{"formula": "ordered Sn0.75Ge0.25", "sg": "P-4m2, No. 115", "xc": "DFT-r2SCAN", "energy of formation [eV per atom]": 0.0}
{"formula": "NiO4Se", "sg": "Cmcm, No. 63", "xc": "PBEsol+SOC", "remark": "not the ground state", "largest spin moment on one atom [μB]": 1.589, "largest orbital moment on one atom, in size [μB]": 0.167}
{"formula": "intermetallic CoNiIr2", "sg": "C2/m, No. 12", "xc": "DFT-r2SCAN", "states at the Fermi level [per eV per atom]": 0.98}
{"formula": "LaPdGe3", "sg": "I4mm", "xc": "DFT-r2SCAN", "states at the Fermi level per eV per atom of its element (La 5d)": 0.20, "states at the Fermi level per eV per atom of its element (La 4f)": 0.092, "states at the Fermi level per eV per atom of its element (Pd 4d)": 0.12, "states at the Fermi level per eV per atom of its element (Ge 4s)": 0.038, "states at the Fermi level per eV per atom of its element (Ge 4p)": 0.19}
{"formula": "intermetallic Ag4Zn5", "sg": "I4/mmm, No. 139", "xc": "DFT-r2SCAN", "bulk modulus [GPa]": 104}
{"formula": "V4Zn5", "sg": "I4/mmm", "case": "(100) surface, ending in 2 Zn over V", "xc": "DFT-r2SCAN", "outer atoms move out from slab middle (Zn) [Å]": -0.07}
{"formula": "WC-type MoP", "case": "Sn at infinite dilution", "xc": "DFT-r2SCAN", "remark": "it replaces P", "heat of solution at saturation [eV]": 1.84, "change of volume [Å³ per solute atom]": 10.2}
{"formula": "KFePt3O8", "sg": "Cm", "xc": "DFT-r2SCAN", "energy above hull [meV/atom]": 0.0, "cohesive energy [eV/atom]": 4.51, "density [g/cm³]": 8.55, "formation energy with spin-orbit coupling [eV/atom]": -1.044}
{"formula": "CsPbTaO4 (cesium lead tantalum oxide)", "sg": "P21/m, No. 11", "xc": "r2SCAN+rVV10", "electron density of states mass [m_e]": 1.2, "effective density of conduction states at 300 K [per cm³]": 3.4e+19, "distance to the next conduction band [eV]": 0.73, "hole mass [m_e]": 1.8, "hole density of states mass [m_e]": 2.3, "effective density of valence states at 300 K [per cm³]": 9e+19}
{"formula": "wurtzite LiBr", "sg": "P63mc", "expt.": "LiBr (Fm-3m): volume = 20.81 Å³/atom (diffraction)", "xc": "DFT-r2SCAN", "volume [Å³ per atom]": 25}
{"formula": "intermetallic WNi2Rh2", "sg": "C2/m, No. 12", "xc": "DFT-r2SCAN", "sizes of spin moments (with spin-orbit coupling, Ni) [μB]": 0.43, "sizes of spin moments (with spin-orbit coupling, Rh) [μB]": 0.20, "net spin moment (with spin-orbit coupling) [μB per formula unit]": 1.18}
{"formula": "PrMoO4Br", "sg": "P-1", "case": "(001) surface, ending in O over Br and Mo", "xc": "DFT-r2SCAN", "outer atoms move out from slab middle (O) [Å]": -0.19}
{"formula": "RbHg2BSe4", "sg": "I222", "xc": "r2SCAN+rVV10", "energy of formation [eV per atom]": -0.5}
{"formula": "Ag2NiGaF8 (silver nickel gallium fluoride)", "sg": "Cmmm, No. 65", "xc": "DFT-r2SCAN", "volume [Å³ per atom]": 14}
{"formula": "Zn2In2S5 (zinc indium sulfide)", "sg": "R3m, No. 160", "case": "electrons in the conduction band", "xc": "HSE06 + SOC", "Seebeck coefficient at 600 K (doping 1e+18 per cm³) [μV/K]": -384, "Seebeck coefficient at 600 K (doping 1e+19 per cm³) [μV/K]": -197, "Seebeck coefficient at 600 K (doping 1e+20 per cm³) [μV/K]": -64}
{"formula": "Sc4Ti3O12", "sg": "P-1", "xc": "DFT-r2SCAN", "electrons per atom (filled shells, Sc 3d)": 1.2, "band centre from the valence band top (filled shells, Sc 3d) [eV]": -2.70, "electrons per atom (filled shells, Ti 3d)": 1.9, "band centre from the valence band top (filled shells, Ti 3d) [eV]": -3.10, "electrons per atom (filled shells, O 2p)": 4.9, "band centre from the valence band top (filled shells, O 2p) [eV]": -2.23}
{"formula": "Ni3Zn2Sb", "sg": "P-3m1", "xc": "DFT-r2SCAN", "states at the Fermi level [per eV per atom]": 0.44}
{"formula": "RbFeF4 (rubidium iron fluoride)", "sg": "P4/mbm, No. 127", "xc": "r2SCAN+U and HSE06", "remark": "has imaginary modes", "electronic permittivity": 2.30, "refractive index": 1.52, "birefringence": 0.001, "reflectance below the gap": 0.042, "electronic polarisability [Å³ per formula unit]": 6.70, "highest polar longitudinal frequency [cm-1]": 621}
{"formula": "Cr contact to ZnS(001)", "xc": "DFT-r2SCAN", "interface energy [J/m²]": 1.63}
{"formula": "LuB2 contact to H-terminated diamond(110)", "xc": "DFT-r2SCAN", "interface energy [J/m²]": 1.50}
{"formula": "Ba3Sr2Al5Sn", "sg": "P-6m2", "case": "119Sn Mössbauer spectrum", "xc": "DFT-r2SCAN", "isomer shift against CaSnO3 or SnO2 (Sn) [mm/s]": 1.96, "quadrupole splitting (Sn) [mm/s]": -0.71, "field gradient Vzz (Sn) [×10²¹ V/m²]": 8.59, "field gradient's asymmetry (Sn)": 0.00}
{"formula": "intermetallic ZrMoGa3", "sg": "C2/m, No. 12", "xc": "DFT-PBEsol", "energy of formation [eV per atom]": -0.4}
{"formula": "(11-20) ordered K0.5Na0.5HgBr3 surface", "sg": "R-3, No. 148", "case": "14.2 Å thick", "xc": "DFT-r2SCAN", "remark": "doubtful: the cells may differ in a second way, such as a distortion that only some of them made, so their differences needn't come from the stated change", "surface energy [J/m²]": 0.1}
{"formula": "CuGa4AlTe8 (copper gallium aluminum telluride)", "sg": "P-42m, No. 111", "case": "(102) surface, Te termination above Ga2AlTe2 and, on the other side, Te termination above CuGa2Te2", "xc": "r2SCAN+rVV10", "mean surface energy [J/m²]": 0.57, "mean tensile surface stress averaged over directions [N/m]": 0.2}
{"formula": "ordered RbZnAs0.5P0.5", "sg": "P-6m2, No. 187", "case": "Cr_Zn center, Wyckoff position 1c at (1/3, 2/3, 0), chemical potential limit giving the lowest defect formation energy", "xc": "r2SCAN+rVV10 with HSE06 band edges", "remark": "further charges may be stable", "formation energy with Fermi level at valence band top (charge 0) [eV]": 0.92, "formation energy with Fermi level at valence band top (charge -1) [eV]": 1.92}
{"formula": "amorphous Zn76Sn18Ga6 oxide", "xc": "r2SCAN+rVV10", "remark": "a learned potential made the glass; this method failed its lab check; its conductivities tend to be low", "Allen-Feldman thermal conductivity (100 K) [W/(m K)]": 0.465, "Allen-Feldman thermal conductivity (150 K) [W/(m K)]": 0.595, "Allen-Feldman thermal conductivity (200 K) [W/(m K)]": 0.682, "Allen-Feldman thermal conductivity (250 K) [W/(m K)]": 0.742, "Allen-Feldman thermal conductivity (400 K) [W/(m K)]": 0.831, "Allen-Feldman thermal conductivity (500 K) [W/(m K)]": 0.858}
{"formula": "ordered ZnS0.25Se0.75", "sg": "P3m1, No. 156", "case": "1.5 GPa", "xc": "DFT-HSE06", "lowest optical phonon at the zone centre (negative if imaginary) [cm⁻¹]": 44.08}
{"formula": "Hf2ZrInB (hafnium zirconium indium boride)", "sg": "P4/mmm, No. 123", "xc": "DFT-r2SCAN", "permittivity at 633 nm (ε1)": 16, "permittivity at 633 nm (ε2)": 18}
{"formula": "CaZnSi (calcium zinc silicide)", "sg": "P63/mmc, No. 194", "case": "Li_Zn center, 1 in every 8 substituted", "xc": "HISS", "density of states within about 0.4 eV of the Fermi level [states/eV per atom]": 0.166}
{"formula": "K2AlInO4", "sg": "P2/m", "xc": "DFT-r2SCAN", "mean electron mass [electron masses]": 0.36}
{"formula": "BeB2C2", "sg": "Pnnm", "xc": "DFT-HSE06", "volume [Å³ per atom]": 7}
{"formula": "C15 Ir2Pu", "xc": "DFT-r2SCAN", "sizes of spin moments (with spin-orbit coupling, Pu) [μB]": 4.42}